compound	unit cell volume (measured)
K2SnH2Cl4O (Pnma, Z = 4, 100 K, diffraction)	884.6 Å³, or 22.12 Å³ per atom
YbIr2 (Fd-3m, Z = 8, diffraction)	416.8 Å³, or 17.37 Å³ per atom
Na4Th(WO4)4 (tetragonal scheelite superstructure, I41/a, Z = 4)	1560 Å³, or 15.60 Å³ per atom
CuCr2Te4 (spinel, Fd-3m, 56 atoms per cell)	1349 Å³, or 24.09 Å³ per atom
W2Zr (cubic, Fd-3m, 24 atoms per cell)	443.3 Å³, or 18.47 Å³ per atom
C11H12S (P-1, Z = 2, 300 K, diffraction)	470.1 Å³, or 9.79 Å³ per atom
HfIr (CsCl type, Pm-3m, Z = 1)	33.08 Å³, or 16.54 Å³ per atom
K2PuCl5 (Pnma, 32 atoms per cell, diffraction)	881.4 Å³, or 27.54 Å³ per atom
Cs2PbCl6 (K2PtCl6 type (J1_1), Fm-3m, 36 atoms per cell)	1138 Å³, or 31.61 Å³ per atom
WC (hexagonal, MoC type, P-6m2, Z = 1)	20.62 Å³, or 10.31 Å³ per atom
Te (trigonal, P3121, 3 atoms per cell)	102.5 Å³, or 34.17 Å³ per atom
C6H14O5 (P21, Z = 2, 150 K, diffraction)	398.1 Å³, or 7.96 Å³ per atom
Al2O3 (R-3c, hexagonal axes, Z = 6, diffraction)	255.9 Å³, or 8.53 Å³ per atom
YNi2 (Fd-3m, Z = 8, diffraction)	368.6 Å³, or 15.36 Å³ per atom
Na6MnTe4 (P63mc, 22 atoms per cell, diffraction)	689.9 Å³, or 31.36 Å³ per atom
FeGa3 (tetragonal, P42/mnm, Z = 4, powder XRD)	257.6 Å³, or 16.10 Å³ per atom
TmIn (Pm-3m, Z = 1, diffraction)	52.27 Å³, or 26.14 Å³ per atom
AlPO4 (Ccc2, Z = 24, diffraction)	2775 Å³, or 19.27 Å³ per atom
AgCrO2 (R-3m, hexagonal axes, Z = 3, 295 K, powder XRD)	142.6 Å³, or 11.88 Å³ per atom
CeAuGe (P63mc, Z = 2, polycrystal, powder X-ray diffraction)	136.1 Å³, or 22.68 Å³ per atom
Y3Co2 (Pnnm, 20 atoms per cell, diffraction)	457.1 Å³, or 22.86 Å³ per atom
WSi2 (body-centered tetragonal, I4/mmm, 6 atoms per cell, X-ray diffraction)	81.6 Å³, or 13.60 Å³ per atom
KCuBi2S4 (Cmc21, Z = 4, diffraction)	790.7 Å³, or 24.71 Å³ per atom
EuAgSb (P63/mmc, 6 atoms per cell, diffraction)	162.2 Å³, or 27.03 Å³ per atom
MnH7C3NO6 (Pna21, Z = 4, 150 K, diffraction)	690.9 Å³, or 9.60 Å³ per atom
AgPH12C6SN3 (P212121, Z = 4, 150 K, diffraction)	1138 Å³, or 11.85 Å³ per atom
NdB6 (cubic, Pm-3m, Z = 1)	70.34 Å³, or 10.05 Å³ per atom
Rb2TiBr6 (K2PtCl6 type, Fm-3m, 36 atoms per cell, X-ray powder diffraction)	1122 Å³, or 31.16 Å³ per atom
Mo2Ti2AlC3 (P63/mmc, Z = 2, powder, XRD)	186 Å³, or 11.63 Å³ per atom
HoInAu2 (Fm-3m, 16 atoms per cell, diffraction)	324.2 Å³, or 20.27 Å³ per atom
Ti (ω, P6/mmm, 3 atoms per cell)	52.11 Å³, or 17.37 Å³ per atom
AgCoF3 (cubic perovskite, Pm-3m, 5 atoms per cell)	63.19 Å³, or 12.64 Å³ per atom